Calculated properties

We ran DFT-r2SCAN on Hg1 Ti1 [Pmma] and found that its cell volume per atom is 18.6 Å³ per atom. Measurements on Hg1 Ti1 (P4/mmm) find a volume of 18.29 Å³/atom (diffraction).
When Ba3 Fe2 O9 Ti1 [P6$_{3}$mc] is calculated with r2SCAN + SOC, the MAE per unit volume is -0.13 MJ/m³ and the magnetocrystalline anisotropy energy is -0.081 meV per magnetic atom.
We ran DFT-r2SCAN on Cu1 Ga2 Ni1 Rh4 [P4/mmm] and found that its intensity reflection coefficient at 450 nm is 56 %, its intensity reflection coefficient at 550 nm is 58 %, its intensity reflection coefficient at 633 nm is 61 % and its intensity reflection coefficient at 650 nm is 61 %.
We ran SOGGA on Al1 Au2 Zr1 [P6$_{3}$/mmc] (remark: without LO-TO splitting) and found that its highest optical phonon frequency at Γ is 297 cm-1.
We ran DFT-r2SCAN on Hf1 Mg3 O5 [Pc] and found that its heat of formation is -3.21 eV/atom.
We ran DFT-r2SCAN on tetragonal CaWO$_{4}$ and found that its Ca root mean square displacement (1D RMSD) at 0 K is 0.048 Å, its W root mean square displacement (1D RMSD) at 0 K is 0.031 Å and its O root mean square displacement (1D RMSD) at 0 K is 0.059 Å.
We ran DFT-r2SCAN on Ga12 Ni1 Sc4 [Im$\bar{3}$m] and found that its interband part of Im ε(ω) at a photon energy of 3 eV is 19 and its interband part of Im ε(ω) at a photon energy of 5 eV is 10.
We ran HISS on Br [C2/m] (at 2 GPa) and found that its computed band gap E$_{g}$ is 1.50 eV.
When a Dy self-interstitial (Dy$_\text{i}$) in monoclinic Dy$_{2}$O$_{3}$ [C2/m] is calculated with DFT-HSE06 (remark: 4f levels left out), the (2+/3+) thermodynamic transition level above the valence band edge is 4.59 eV, the (2+/3+) thermodynamic transition level below the conduction band edge is 0.97 eV, the (+/2+) thermodynamic transition level above the valence band edge is 4.91 eV and the (+/2+) thermodynamic transition level below the conduction band edge is 0.65 eV.
When Ga1 Nb1 Zr2 [P4/mmm] is calculated with DFT-r2SCAN, the net spin moment is 0.00 μB/atom.
When Al5 Ca1 Pt1 Rh1 [Imm2] is calculated with DFT-r2SCAN, the hyperbolic spectral bandwidth Δ(ħω) is 0.00 eV and the average interband contribution to Im(ε) in the 800–2500 nm range is 40.
When Sb at the Sn position (Sb$_\text{Sn}$) in O20 Sn7 Ti3 [Cmmm] (4l site at (0, 0.5, 0.1)) is calculated with DFT-HSE06, the (0/+) thermodynamic transition level above the valence band edge is 3.12 eV and the (0/+) thermodynamic transition level below the conduction band edge is 0.59 eV.